Hf2CO in P-3m1, trigonal | GGA-PBE | DOS near EF (about ±0.2 eV) 0.252 states/eV per atom | Fermi-surface average of vF 3.811 10⁵ m/s
pyrite FeS2 | GGA-PBE | heat of formation -0.5 eV atom⁻¹; vs lab value: formation enthalpy -178 kJ/mol, or -0.615 eV/atom (pyrite, 298 K)
Al3RhO6 in P-1, triclinic | r²SCAN+rVV10 | crystal density 5.16 g/cm^3 | E_coh 6.13 eV atom⁻¹
hcp Cd, at 1 GPa | r²SCAN | lowest Γ-point phonon frequency excluding acoustic modes (imaginary reported as negative) 38.85 cm-1
zinc blende CdTe in F-43m, cubic | LDA | Voigt–Reuss–Hill shear modulus 15.20 GPa | isotropic Young's modulus in the Voigt–Reuss–Hill (VRH) scheme 41.00 GPa | c11 57.59 GPa | c12 38.97 GPa | c44 21.11 GPa; vs lab value: shear modulus 14.2 GPa, Young's modulus 38.4 GPa, C11 53.51 GPa (zincblende, 298 K), C12 36.5 GPa (single crystal, 293 K, ultrasonic), C44 20.44 GPa (single crystal, 293 K, ultrasonic)
KPt2InS6 in C2/m | r²SCAN | atomic volume 26 Å^3/atom
In2CrGeO8 in Amm2, orthorhombic | GGA-PBE | crystal density 4.79 g/cm^3 | decomposition energy (negative if stable) 25 meV per atom | E_coh 4.70 eV atom⁻¹
ordered Ga0.5Al1.5S3 in R3, rhombohedral | PET-OMat-S (machine-learned potential) | lowest Γ-point phonon frequency excluding acoustic modes (imaginary reported as negative) 107.1 cm-1
alpha-cristobalite SiO2 | r²SCAN0 | calculated lowest direct bandgap 8.65 eV | crystal density 2.31 g/cm^3 | decomposition energy (negative if stable) -392 meV per atom; vs lab value: density 2.26 g/cm³ (cristobalite, X-ray density, phase in fly ash sintered at 1200 C, X-ray diffraction); SiO2 (P42/mnm): optical gap 8.75 eV (single crystal, 290 K, optical absorption threshold)
CsGa(CN2)2 in I4/mcm, tetragonal | r²SCAN+rVV10 | heat of formation -0.3 eV atom⁻¹
strontianite (SrCO3) in Pnma | r²SCAN | shear modulus μ 33 GPa | Young's modulus E 85 GPa; vs lab value: shear modulus 31 GPa (Brillouin scattering)
H5IO3 in P2_1, monoclinic | r²SCAN+D4 | crystal density 2.88 g/cm^3 | decomposition energy (negative if stable) 23 meV per atom
Os2TiAl in Fm-3m | r²SCAN | K0 261 GPa
K3AuO in Pm-3m | HSE | calculated electronic band gap 1.4 eV
Ca6LuPt3 in P6_3mc, hexagonal | GGA-PBE | crystal density 5.80 g/cm^3 | decomposition energy (negative if stable) 14 meV per atom | E_coh 3.96 eV atom⁻¹ | density of states at the Fermi level 0.50 per eV per atom
Ca2Pt2Hg in C2/c, monoclinic | r²SCAN | K0 72 GPa
Na2PdC2 in P-3m1, trigonal | r²SCAN | calculated lowest direct bandgap 1.11 eV; vs lab value: smallest direct gap 2.09 eV (powder, diffuse reflectance)
1T-ZrS2 | r²SCAN | crystal density 3.58 g/cm^3 | decomposition energy (negative if stable) -62 meV per atom | E_coh 5.66 eV atom⁻¹; vs lab value: density 3.87 g/cm³ (C6 (CdI2 type), 298 K), cohesive energy 5.98 eV per atom (heats of formation)
NbFe2B4 in Immm, orthorhombic | r²SCAN | Fermi velocity (RMS average) 3.20 10⁵ m/s
ordered Mg0.5Zn0.5S0.5Se0.5 in P3m1, trigonal, at 6 GPa | revPBE | calculated electronic band gap 2.0 eV
K2Ag2SnSe4 in C222 | r²SCAN+rVV10 | heat of formation -0.7 eV atom⁻¹
Y2Fe3Rh in R-3m | r²SCAN | crystal density 7.22 g/cm^3 | E_coh 4.87 eV atom⁻¹ | density of states at the Fermi level 0.473 per eV per atom
Cs2NaCuCl6 in Fm-3m, cubic | r²SCAN | atomic volume 27 Å^3/atom
half-Heusler NbRuSb in F-43m, cubic | r²SCAN | crystal density 8.96 g/cm^3 | decomposition energy (negative if stable) -218 meV per atom | E_coh 5.62 eV atom⁻¹
Li2CrSiO4 in P-42c, tetragonal, double counting: following, kelvin: 600 | PBEsol+DMFT at 600 K, paramagnetic | gap in the paramagnetic DMFT spectral function 1.6 eV | largest long-lived local moment along one axis in paramagnetic DMFT 3.8 μ_B | largest equal-time local moment along one axis in DMFT 3.87 μ_B
AuGaSn in P4/nmm, tetragonal | r²SCAN | heat of formation -0.1 eV atom⁻¹
YCu in Pm-3m, cubic | GGA-PBEsol | K0 79 GPa; vs lab value: bulk modulus 70.1 GPa (single crystal, from measured single-crystal elastic constants)
WVGeSi3 in P4mm, tetragonal | PET-OMat-S (machine-learned potential) | lowest Γ-point phonon frequency excluding acoustic modes (imaginary reported as negative) 140.0 cm-1
NaCuBe2As2 in P4/nmm, tetragonal | HSEsol | magnetization M 0.0 μ_B/atom
Li2CdMn3O8 in R-3m, rhombohedral, neutral Mn self-interstitial (Mn_{i}), 28-atom cell | GGA-PBE (remark: doubtful: the moment doesn't fit the electron count, so bands are partly filled on this k-mesh) | total spin magnetic moment of the cell 24.47 μ_B | max. atomic spin moment ms 4.011 μ_B
Al2AsSb in P-4m2 | GGA-PBEsol | calculated direct band gap 0.640 eV
MoReS4 in Pm, monoclinic, isolated sheet, 3 layers | PBE+D3(BJ) | cleavage energy Ecl 0.6 J m-2